Computed values

We ran r2SCAN on Ti2Ni9Rh (P4/mmm) and found that its mean Bader effective charge Q_B of Ti is 1.45 e, its mean Bader effective charge Q_B of Ni is -0.29 e and its mean Bader effective charge Q_B of Rh is -0.30 e. When BiMn3(IO3)(SeO3)7 (P1) is calculated with HSE06, the calculated E_g (direct) is 2.18 eV, the ρ_calc is 4.22 g/cm3 and the decomposition energy ΔE_d (compound minus competing phases) is 37 meV per atom. We ran SevenNet-0 (machine-learned potential) on the Ca-Zn-Ga compound CaZnGa2 (Cmcm) and found that its atomic volume is 19.8 Å³ per atom. When GaSi2Sb (R-3m) is calculated with r2SCAN+rVV10, the magnetic moment is 0.00 Bohr magnetons per atom. We ran r2SCAN+D3(BJ) on As substituting for Se (next to 4 Zn) in Cd2Zn2SSe3 (P3m1) (1 in 12) (remark: doubtful: the moment doesn't fit the electron count, so bands are partly filled on this k-mesh) and found that its calculated widest DOS gap near the Fermi level E_F is 1.213 eV and its calculated ε(lowest unoccupied) − ε(highest occupied) is 0.000 eV. We ran r2SCAN+rVV10 on gadolinium cobalt antimonide (Gd5CoSb2) (Pnma) and found that its local magnetic moment on Co is -1.31 Bohr magnetons and its local magnetic moment on Sb is -0.09 Bohr magnetons. When TlPbCuGeO4 (P21/c) is calculated with r2SCAN+U, the atomic volume is 18.4 Å³ per atom. We ran r2SCAN with HSE06 band edges on a Mg_Cu center in Cu2AlBS4 (I-4) (2c site (0, 0.5, 0.25), most favorable growth conditions for this defect) (remark: further charges may be stable) and found that its defect formation enthalpy with the Fermi energy at midgap is 1.45 eV. When Cs2ThAt6 (Fm-3m) is calculated with HSE06, the calculated electronic band gap is 3.32 eV. When the La-Ag-Zn compound LaAg10Zn2 (Fmmm) is calculated with r2SCAN, the width of the energy range where the principal components of Re ε differ in sign is 0.00 eV and the mean ε2 over 800–2500 nm (interband only, no Drude term) is 58. We ran r2SCAN on a Pb_Hf center (next to 2 C and 4 N) in Hf3CN2 (P4/mmm) (substitution level 1/24) and found that its DOS within ~0.4 eV of E_F is 0.238 states/eV per atom. When strontium iron fluoride (Sr2FeF7) (P2_1/c) is calculated with r2SCAN+U, the ⟨V_Bader⟩(Sr) is 15.7 Å^3, the ⟨V_Bader⟩(Fe) is 7.5 Å^3 and the ⟨V_Bader⟩(F) is 13.4 Å^3. We ran r2SCAN on SrSi2B2O8 (Pnma) (at 600 K) and found that its lattice component of thermal conductivity (κ_l) is 3.2 W/(m K), its isotopically pure κ_ph is 3.3 W/(m K), its phonon thermal conductivity for a grain size of 100 nm is 2.8 W/(m K), its lattice thermal diffusivity is 1.0 mm²/s, its volumetric specific heat at constant volume is 3.09 MJ/(m³ K) and its heat-capacity-weighted relative anharmonic linewidth (% of phonon frequency) is 2.6. We ran the study of a defect in HSE06 (with r2SCAN+rVV10's lattice and size correction) on B on C's site in C3S2 (Cmce) and found that its donor level below the CBM (HSE06) is 1.79 eV, its defect acceptor charge transition level (CTL) relative to E_V from the HSE06 hybrid functional is 1.34 eV and its deepest defect energy level above the VBM or below the CBM, whichever is closer (DFT-HSE06) is 1.14 eV. When rock-salt YBi (Fm-3m) is calculated with r2SCAN+rVV10, the bulk elastic modulus is 60 GPa. We ran r2SCAN on the (10-12) surface of Ba3MgSb2O9 (P63/mmc) (ending in 2 O over half a plane of Ba4O2, O, Sb and BaO, from the bulk band edges) and found that its valence band maximum below the vacuum level is 5.84 eV. When radium lutetium iridium oxide (Ra2LuIrO6) (Fm-3m) is calculated with r2SCAN, the mean local plus induced spin moment per Ir atom is 1.98 Bohr magnetons. When the Ta-W compound Ta15W (Pm-3m) is calculated with r2SCAN, the Fermi-level density of states g(E_F) in the presence of SOC is 1.23 per eV per atom and the cohesive energy including spin-orbit coupling is 7.53 eV/atom. When Sr2AsI (R-3m) is calculated with HSE06, the formation enthalpy is -1.65 eV/atom. When MgIrGa (I4mm) is calculated with r2SCAN, the mean ε2 over 800–2500 nm (interband only, no Drude term) is 14. We ran HSE06 on lithium barium neptunium oxide (LiBaNpO5) (C2/c) and found that its calculated E_g (direct) is 3.04 eV, its calculated band gap with SOC is 2.62 eV and its calculated SOC-corrected minimum direct gap is 2.62 eV. We ran r2SCAN on Ba3(AsO4)2 (R-3m) and found that its 300 K volume is 16.09 Å³ per atom, its density ρ at room temperature is 5.48 g/cm3 and its static bulk modulus B_0 is 77 GPa. As measured, it has a volume of 15.63 Å³/atom (diffraction) and a density of 5.6 g/cm³ (trigonal). When PaO2I (Cmcm) is calculated with r2SCAN+rVV10, the second-order elastic constant C44 is 16.5 GPa, the second-order elastic constant C55 is 17.8 GPa and the second-order elastic constant C66 is 9.7 GPa. We ran r2SCAN on the (01-11) surface of hexagonal La2O3 (P-3m1) (ending in O over La) and found that its O surface-atom displacement along the outward normal, referenced to the slab center is -0.09 angstrom. We ran r2SCAN on the V_Zr–H_i center in hafnium zirconium oxide (HfZrO4) (Pc) (ordered alloy) (remark: v_Zr–H_i(-5) may not be converged) and found that its charge-state transition level (3-/5-) referenced to the VBM is 4.26 eV. When scandium hafnium nitride (Sc3Hf2N4) (C2/m) is calculated with Ziman's formula (on r2SCAN's electron-phonon coupling, with PBEsol's spin-orbit correction), the relative increase in electron-phonon resistivity with temperature at room temperature in r²SCAN (spin-orbit correction included, if any) is 0.446 % per K. When the Mn-Rh-Pt compound Mn2Rh3Pt3 (Pmmm) is calculated with r2SCAN, the maximum integrated spin magnetization within an atomic sphere is 3.94 Bohr magnetons. We ran r2SCAN on Ca4Bi6O13 (Amm2) and found that its hole Fröhlich parameter α_h is 3.51, its polaron binding energy for holes is 158 meV, its effective mass of the hole polaron is 3.0 m0 and its averaged LO-phonon energy E_LO is 43 meV. When p-type transport in Cd2P3Cl (C2/c) is calculated with r2SCAN + SOC, the thermopower S with 1e+18 carriers/cm³ at room temperature is 478 μV K⁻¹, the thermopower S with 1e+19 carriers/cm³ at room temperature is 284 μV K⁻¹, the thermopower S with 1e+20 carriers/cm³ at room temperature is 119 μV K⁻¹ and the thermopower S with 1e+21 carriers/cm³ at room temperature is 48 μV K⁻¹. When barium strontium oxide (Ba2SrO3) (Immm) is calculated with r2SCAN, the longest Ba bond length in the first coordination shell is 2.826 angstrom. When Cd4Pt4SiGe3 (Pm) is calculated with r2SCAN, the atomic volume is 17.7 Å³ per atom. When selenium interstitial migration in cadmium zinc selenide (CdZnSe2) (R3m) (path: the easiest that leads in all three directions) is calculated with r2SCAN+rVV10 on a learned potential's paths, the 3D migration barrier is 0.80 eV.